Calculated properties

[PBEsol] Rh3Sn2S2 (R-3m), on the lattice of Ni3Sn2S2: near-Fermi-level density of states (DOS, window half-width ≈ 0.2 eV) = 0.467 states/eV per atom
[PBE] antiperovskite La3InC: near-Fermi-level density of states (DOS, window half-width ≈ 0.2 eV) = 0.728 states/eV per atom
[PBE+SOC] elemental tantalum (Im-3m): near-Fermi-level density of states (DOS, window half-width ≈ 0.2 eV) = 1.405 states/eV per atom, average Fermi velocity = 5.719 10⁵ m/s, Drude plasma energy ħω_p averaged over directions = 8.681 eV, direction-averaged ρλ = 4.246 10⁻¹⁶ Ω m² [experimental value: plasma energy 6.2 eV]
[r2SCAN] LaZn (Pm-3m): near-Fermi-level density of states (DOS, window half-width ≈ 0.2 eV) = 1.001 states/eV per atom, average Fermi velocity = 4.143 10⁵ m/s
[r2SCAN+rVV10] hcp osmium: near-Fermi-level density of states (DOS, window half-width ≈ 0.2 eV) = 0.566 states/eV per atom, average Fermi velocity = 8.173 10⁵ m/s, Hill-averaged shear modulus GH = 279.4 GPa, E_Hill = 693.0 GPa, C11 = 799.4 GPa, C12 = 256.1 GPa [experimental value: shear modulus 275.2 GPa (single crystal, Hill average of measured single-crystal constants), Young's modulus 620 GPa (hexagonal, 298 K), C11 749.5 GPa (single crystal, 300 K), C12 229.9 GPa (single crystal, 300 K)]
[PBE] Ag2ZnPbS4 (I-42m), -1.2% (100) biaxial strain (remark: doubtful): near-Fermi-level density of states (DOS, window half-width ≈ 0.2 eV) = 0.256 states/eV per atom
[PBEsol] hcp elemental cadmium, at a pressure of 3 GPa: near-Fermi-level density of states (DOS, window half-width ≈ 0.2 eV) = 0.253 states/eV per atom
[WC] CaC2-type lanthanum carbide, -1.2% (001) biaxial strain: near-Fermi-level density of states (DOS, window half-width ≈ 0.2 eV) = 0.324 states/eV per atom, average Fermi velocity = 7.632 10⁵ m/s, E(ε) − E(0) = 3.560 meV atom⁻¹, average in-plane normal stress (+ tensile, − compressive) = -2.935 GPa
[r2SCAN] WC-type molybdenum monophosphide: near-Fermi-level density of states (DOS, window half-width ≈ 0.2 eV) = 0.371 states/eV per atom, average Fermi velocity = 6.425 10⁵ m/s, Drude plasma energy ħω_p averaged over directions = 5.523 eV, unscreened plasma energy in the basal plane = 5.210 eV, c-axis Drude plasma frequency = 6.100 eV, direction-averaged ρλ = 11.30 10⁻¹⁶ Ω m²
[r2SCAN] ZrPt3 (P63/mmc), fixed ZrNi3 cell (remark: doubtful): near-Fermi-level density of states (DOS, window half-width ≈ 0.2 eV) = 0.088 states/eV per atom
[LDA] NbSiAs (P4/nmm), at a pressure of 2 GPa: near-Fermi-level density of states (DOS, window half-width ≈ 0.2 eV) = 0.196 states/eV per atom
[PBEsol] NiCuAl (P3m1): near-Fermi-level density of states (DOS, window half-width ≈ 0.2 eV) = 0.536 states/eV per atom, average Fermi velocity = 4.859 10⁵ m/s, Hill-averaged shear modulus GH = 59.07 GPa, E_Hill = 156.9 GPa, C11 = 232.6 GPa, C12 = 109.0 GPa
[LDA] Heusler ZrNi2In (Fm-3m): near-Fermi-level density of states (DOS, window half-width ≈ 0.2 eV) = 0.775 states/eV per atom, average Fermi velocity = 3.444 10⁵ m/s
[WC+SOC] indium(II) telluride-II, at a pressure of 3 GPa: near-Fermi-level density of states (DOS, window half-width ≈ 0.2 eV) = 0.438 states/eV per atom, average Fermi velocity = 10.50 10⁵ m/s
[AM05] NiAgCu2 (P4/mmm): near-Fermi-level density of states (DOS, window half-width ≈ 0.2 eV) = 0.507 states/eV per atom, average Fermi velocity = 4.794 10⁵ m/s
[PBEsol] Al4Sb3N (P-43m), fixed Ga4Sb3N cell: near-Fermi-level density of states (DOS, window half-width ≈ 0.2 eV) = 0.390 states/eV per atom
[PBE] AlB2-type MgB2 (P6/mmm), -0.8% biaxial strain in the (11-20) plane: near-Fermi-level density of states (DOS, window half-width ≈ 0.2 eV) = 0.234 states/eV per atom, average Fermi velocity = 8.371 10⁵ m/s, Drude plasma energy ħω_p averaged over directions = 7.108 eV, direction-averaged ρλ = 8.951 10⁻¹⁶ Ω m², E(ε) − E(0) = 1.467 meV atom⁻¹, average in-plane normal stress (+ tensile, − compressive) = -3.085 GPa [experimental value: unstrained MgB2 (P6/mmm): plasma energy 6.3 eV (in the basal plane, 295 K, ellipsometry and reflectivity)]
[PBEsol] RuVN2 (P-6m2), fixed TaVN2 cell: near-Fermi-level density of states (DOS, window half-width ≈ 0.2 eV) = 0.788 states/eV per atom, average Fermi velocity = 2.967 10⁵ m/s, Drude plasma energy ħω_p averaged over directions = 4.738 eV, unscreened plasma energy in the basal plane = 4.582 eV, c-axis Drude plasma frequency = 5.035 eV, direction-averaged ρλ = 7.614 10⁻¹⁶ Ω m²
[PBEsol] Ta2TiCN2 (P-6m2): near-Fermi-level density of states (DOS, window half-width ≈ 0.2 eV) = 0.686 states/eV per atom, Hill-averaged shear modulus GH = 183.1 GPa, E_Hill = 459.1 GPa, C11 = 568.0 GPa, C12 = 198.2 GPa, C13 = 116.4 GPa
[PBEsol] β-cobalt monoaluminide: near-Fermi-level density of states (DOS, window half-width ≈ 0.2 eV) = 0.420 states/eV per atom, average Fermi velocity = 3.211 10⁵ m/s, Drude plasma energy ħω_p averaged over directions = 4.045 eV, direction-averaged ρλ = 16.96 10⁻¹⁶ Ω m²
[PBE] Zr2N (P42/mnm): near-Fermi-level density of states (DOS, window half-width ≈ 0.2 eV) = 0.496 states/eV per atom, Drude plasma energy ħω_p averaged over directions = 3.927 eV, unscreened plasma energy in the basal plane = 3.201 eV, c-axis Drude plasma frequency = 5.077 eV, direction-averaged ρλ = 14.45 10⁻¹⁶ Ω m², bulk resistivity × MFP, basal plane = 21.63 10⁻¹⁶ Ω m²
[r2SCAN] gray antimony (Sb), +1% uniaxial deformation along [1-100] (remark: doubtful): near-Fermi-level density of states (DOS, window half-width ≈ 0.2 eV) = 0.080 states/eV per atom
[r2SCAN] NbAlC (P4/nmm): near-Fermi-level density of states (DOS, window half-width ≈ 0.2 eV) = 0.434 states/eV per atom
[r2SCAN] PtAg (P4/mmm): near-Fermi-level density of states (DOS, window half-width ≈ 0.2 eV) = 0.536 states/eV per atom, average Fermi velocity = 6.516 10⁵ m/s, Hill-averaged shear modulus GH = 44.54 GPa, E_Hill = 123.0 GPa, C11 = 302.6 GPa, C12 = 95.98 GPa
[r2SCAN] NbTi3N4 (Cmmm): near-Fermi-level density of states (DOS, window half-width ≈ 0.2 eV) = 0.423 states/eV per atom, Hill-averaged shear modulus GH = 191.5 GPa, E_Hill = 474.5 GPa, Poisson's ratio νH in the Hill approximation = 0.239, vL (polycrystal) = 9.497 km s⁻¹, transverse wave speed cT in a polycrystalline solid = 5.562 km s⁻¹
[revPBE] B2 ScAg (Pm-3m), at a pressure of 7.5 GPa: near-Fermi-level density of states (DOS, window half-width ≈ 0.2 eV) = 0.815 states/eV per atom, average Fermi velocity = 4.514 10⁵ m/s
[AM05] MoRu2Al (Fm-3m): near-Fermi-level density of states (DOS, window half-width ≈ 0.2 eV) = 1.117 states/eV per atom, average Fermi velocity = 2.338 10⁵ m/s
[MS2] hcp elemental thallium: near-Fermi-level density of states (DOS, window half-width ≈ 0.2 eV) = 0.424 states/eV per atom, average Fermi velocity = 11.30 10⁵ m/s
[PBEsol] PtPdNi2Si4 (Pm), +1.6% biaxial strain in (001), no Poisson relaxation: near-Fermi-level density of states (DOS, window half-width ≈ 0.2 eV) = 0.262 states/eV per atom, E(ε) − E(0) = 8.454 meV atom⁻¹, average in-plane normal stress (+ tensile, − compressive) = 6.127 GPa
[PBEsol] MoSiC2 (R3m): near-Fermi-level density of states (DOS, window half-width ≈ 0.2 eV) = 0.389 states/eV per atom, average Fermi velocity = 3.107 10⁵ m/s, Hill-averaged shear modulus GH = 98.39 GPa, E_Hill = 257.4 GPa, C11 = 389.9 GPa, C12 = 156.9 GPa
[PBE] AgAuSn (I4/mmm): near-Fermi-level density of states (DOS, window half-width ≈ 0.2 eV) = 0.366 states/eV per atom, Hill-averaged shear modulus GH = 18.02 GPa, E_Hill = 50.35 GPa, C11 = 92.89 GPa, C12 = 80.81 GPa, C13 = 70.06 GPa
[r2SCAN] AgAl (I41/amd): near-Fermi-level density of states (DOS, window half-width ≈ 0.2 eV) = 0.340 states/eV per atom, average Fermi velocity = 10.34 10⁵ m/s, Drude plasma energy ħω_p averaged over directions = 8.082 eV, unscreened plasma energy in the basal plane = 8.319 eV, c-axis Drude plasma frequency = 7.588 eV, direction-averaged ρλ = 8.645 10⁻¹⁶ Ω m²